Crystal  Symmetry  System  Theory  Volume per atom [Å³/atom]  measured
In  I4/mmm  +0.5% biaxial strain in the (110) plane  DFT-PBE  28.0  unstrained In (I4/mmm): volume = 25.49 Å³/atom (diffraction)
BeSn$_4$O$_8$B$_2$  P$\bar{4}$  -  DFT (r2SCAN)  15.7  -
SnSi$_5$  I$\bar{4}$m2  +1.5% biaxial strain in the (001) plane  DFT-PBEsol  22.5  -
Sc$_2$BN  Cmcm  -  DFT (r2SCAN)  12.4  -
Ir$_2$Bi$_3$I$_3$  R32  -  rev-vdW-DF2  28.7  -
MgSe  P4$_2$/mnm  -  r2SCANh  27.3  -
zinc-blende Si$_{0.5}$Ge$_{0.5}$  -  -1% biaxial strain in the (001) plane  Tersoff (force field)  21.0  -
BNH$_2$  Pmn2$_1$  -  r2SCAN+rVV10  6.2  BNH2 (P43212): volume = 10.14 Å³/atom (diffraction)
AlIn$_2$N$_3$  P$\bar{3}$m1  +2.4% uniaxial strain along [0001]  DFT-PBEsol  11.3  -
AgNa$_3$Se$_2$  P$\bar{4}$m2  -  hybrid DFT (HSE06)  24.6  -
MnAl$_2$O$_7$B$_2$  R$\bar{3}$  -  r2SCAN+U  12.2  -
GeSi3  P-4m2  +3.6% biaxial strain in the (110) plane  Tersoff (force field)  21.4  -
MgHgCd  I4mm  -  DFT (r2SCAN)  21.3  -
rorisite (CaFCl)  -  -  PET-OMat-S (machine-learned potential)  17.7  volume = 17.23 Å³/atom (diffraction)
CuRu  P$\bar{6}$m2  -  PET-MAD-S 1.6 (machine-learned potential)  12.8  -
NiMgLiGe  F$\bar{4}$3m  -  DFT (r2SCAN)  13.3  -
AlCuAg$_2$  I$\bar{4}$m2  -  DFT (r2SCAN)  15.1  -
TbCrO3  Pnma  -  DFT-PBE  11.2  -
RuMoNb$_2$  P4/mmm  -  DFT-PBEsol  15.9  -
ZnTe  F-43m  -  PET-MAD-S 1.6+D3(BJ) (machine-learned potential)  28.0  volume = 28.08 Å³/atom (diffraction)
Co$_4$RbO$_8$  P$\bar{1}$  -  DFT (r2SCAN)  11.2  -
CrPuS3  Pnma  -  DFT (r2SCAN)  18.7  -
K2OsI6  P4/mnc  -  r2SCAN+rVV10  37.3  -
La$_2$Si$_4$CN$_6$  Pnma  -  r2SCAN+rVV10  12.3  -
w-AlN  -  at 10 GPa  AM05  10.0  AlN (P63mc) at ambient pressure: volume = 10.43 Å³/atom (diffraction)
Mg$_3$Bi$_2$Cl$_{12}$  P312  -  r2SCAN+rVV10  24.8  -
HfTiCP  P3m1  -  DFT-PBEsol  13.6  -
NbSiAs  P4/nmm  -2.4% biaxial strain in the (001) plane  DFT-PBEsol  15.3  unstrained NbSiAs (P4/nmm): volume = 16.04 Å³/atom (diffraction)
alpha-GeTe  R3m  +2% biaxial strain in the (0001) plane  PW91  28.6  unstrained GeTe (Fm-3m): volume = 27.27 Å³/atom (diffraction)
ThSrTe$_4$  P2$_1$  -  r2SCAN+rVV10  32.0  -
SbSO$_4$F  P$\bar{1}$  -  r2SCAN+rVV10  14.1  -
MgCl$_2$  Pnma  -  DFT-PBE  23.4  MgCl2 (P-3m1): volume = 22.68 Å³/atom (diffraction)